Formula & Symmetry & System & Theory & Result & expt. \\
\hline
CrAlPt₂O₈ & Immm, #71 & - & r2SCAN & O 2p orbital occupancy per atom 4.9; occupied O 2p band center relative to the Fermi level -4.18 eV & - \\
tetragonal YSi₂ & - & ε_biax = -0.5% in the (110) plane & SevenNet-l3i5 (machine-learned potential) & elastic strain energy 0.375 meV/atom; average in-plane normal stress (+ tensile, − compressive) -0.623 GPa & - \\
PdMnGe & P6̄2m, #189 & - & r2SCAN + SOC & magnetocrystalline anisotropy constant 0.84 MJ/m³; magnetocrystalline anisotropy (MCA) 0.24 meV per magnetic atom; anisotropy field 2.3 T; κ (magnetic hardness) 1.11; theoretical limit of the magnetic energy product (BH)_max 170 kJ/m³; magnetic polarization J (spin only) 0.92 T & net moment = 1.17 μB/atom (at 6 K) \\
Ag3ClF4 & Cc & - & r2SCAN & hole eff. mass (2° from [101̄]) 0.99 m_e; effective mass of holes in the b direction 2.0 m_e; hole effective mass m_h* at 26° from the (001) normal 7.9 m_e & - \\
Sc4FeIn3 & P4/mmm & - & r2SCAN & bulk modulus 74 GPa & - \\
PtFe₄ & I4/m, #87 & up-up-down spin configuration & PBEsol & maximum local spin moment 2.540 μB; electronic DOS in a window of about ±0.4 eV centered on the Fermi energy 1.434 states/eV per atom; spin polarization near E_F 1.91 % & - \\
NiPtFeCo & P4mm, #99 & - & WC & net magnetic moment μ 1.45 μB per atom & Fe0.25Co0.25Ni0.25Pt0.25 (alloy, Fm-3m): saturation moment per atom = 1.456 μB (50 K, isothermal magnetization curve) \\
MgSnSb2 & I-42d & - & r2SCAN+rVV10 & F_vib including zero-point energy at 50 K 25 meV/atom; F_vib including zero-point energy at 100 K 19 meV/atom; F_vib including zero-point energy at 200 K -7 meV/atom; F_vib including zero-point energy at 298 K -43 meV/atom; F_vib including zero-point energy at 600 K -199 meV/atom; F_vib including zero-point energy at 1000 K -464 meV/atom & - \\
Ti4MnInGaAl & Pmmm & - & r2SCAN & formation energy with respect to competing phases 72 meV/atom; D(E_F) 0.65 per eV per atom & - \\
OsTlCl6 & R-3m & - & r2SCAN+rVV10 & net magnetic moment μ 0.00 μB per atom & - \\
HfTi₂PbO₆ & Fm3̄m, #225 & at p = 8 GPa & r2SCAN & lattice parameter a 7.674 Å; ρ_calc 8.487 g/cm³; average nearest-neighbor distance 2.077 Å; average nearest-neighbor distance at the 12-coordinate Hf site 2.713 Å & - \\
HCl & Cmc2₁, #36 & - & r2SCAN+rVV10 & E_form -0.63 eV per atom & - \\